DFT results

CmSi₂ [I4₁/amd, tetragonal], (101) slab, Cm-terminated, with Si beneath by r2SCAN -> surface energy 1.08 J/m2
PdP₃O₉ [P1̄, triclinic] by r2SCAN -> elastic constant (C44) 40.5 GPa, elastic constant (C55) 40.2 GPa, elastic constant (C66) 19.7 GPa, elastic constant (C14) -8.5 GPa, elastic constant (C15) -5.3 GPa, elastic constant (C16) -2.4 GPa
LiIO3 [Pnma], (210) surface by r2SCAN -> surface energy 0.41 J/m2
Ag₃PS₃ [C2/c, monoclinic] by r2SCAN -> mean Bader basin volume (Ag) 20.4 Å³, mean Bader basin volume (P) 14.0 Å³, mean Bader basin volume (S) 24.4 Å³
glassy gallium-selenium (9 at.% Ga and 91 at.% Se) by r2SCAN with HSE06's shift -> refractive index at 1550 nm 2.642
CrO₂(110) [P4₂/mnm]/Pt₂Si(112) [I4/mmm] interface by r2SCAN+rVV10 -> work of separation 1.88 J/m², shortest distance across 1.68 Å, contact potential 0.890 eV
velikite (Cu₂HgSnS₄) by r2SCAN -> states at the Fermi level per eV per atom of its element (Cu 3d) 0.006, states at the Fermi level per eV per atom of its element (Hg 5d) 0.00, states at the Fermi level per eV per atom of its element (Sn 5s) 0.00, states at the Fermi level per eV per atom of its element (Sn 5p) 0.00, states at the Fermi level per eV per atom of its element (S 3p) 0.003
NbCoB2 [Pnma] by r2SCAN -> volume 9.6 Å³/atom; vs observed: volume = 9.72 Å³/atom (diffraction)